Simulation summary

[HSE06] Al₂AsSb (space group P-4m2, #115), uniaxially strained by +2.4% along [001]: theoretical bandgap energy = 1.4 eV
[SevenNet-0 (machine-learned potential)] antifluorite Rb2S (space group Fm-3m), -1.6% biaxial strain in the (001) plane: strain-induced change in total energy = 1.959 meV/atom, avg. in-plane stress (+ = tension) = -0.492 GPa
[r²SCAN+D4] BiCl3 (space group P-31c): V/N = 29 Å³/atom [measured: BiCl3 (Pna21): volume 27.58 Å³/atom (diffraction)]
[r²SCAN+rVV10] O₂H₄SeBr₂ (space group P1, #1): mass per unit volume = 2.98 g/cm^3, energy relative to competing phases = 67 meV/atom, cohesive energy = 2.99 eV/atom
[PBEsol+U+V] LiNi₂O₄ (space group R-3m, #166), element: Ni: average Hubbard interaction ⟨U⟩ by the linear-response (LR) method = 9.53 eV, mean extended Hubbard parameter V for metal–ligand pairs (linear response) = 1.27 eV, fraction of d character at the top of the valence band in PBEsol+U+V = 15 %
[r2SCAN] Zr2IrCu (space group Fm-3m): mass per unit volume = 10.32 g/cm^3, cohesive energy = 6.15 eV/atom, electronic DOS g(E_F) = 0.78 per eV per atom
[r2SCAN] NaSrPdH₃ (space group Imm2, #44): net spin moment = 0.0 Bohr magnetons per atom
[PBE] WS2 (space group Pm): V/N = 22 Å³/atom [measured: WS2 (R3m): volume 17.74 Å³/atom (diffraction)]
[r2SCAN] γ-disodium molybdate (remark: without LO-TO splitting): highest Γ-point phonon frequency = 918 cm-1 [measured: Na2MoO4 (cubic spinel, Fd-3m): highest zone-centre phonon 888 cm⁻¹ (powder, 300 K, Raman spectroscopy)]
[r2SCAN] TaSb2 (space group I4/mcm): formation enthalpy = -0.1 eV/atom
[r²SCAN+rVV10] Li5BiS4 (space group R-3m): formation enthalpy = -1.2 eV/atom
[PBE] MgTiH₆ (space group R-3m, #166): mass per unit volume = 2.66 g/cm^3, energy relative to competing phases = 221 meV/atom, cohesive energy = 2.58 eV/atom, electronic DOS g(E_F) = 0.17 per eV per atom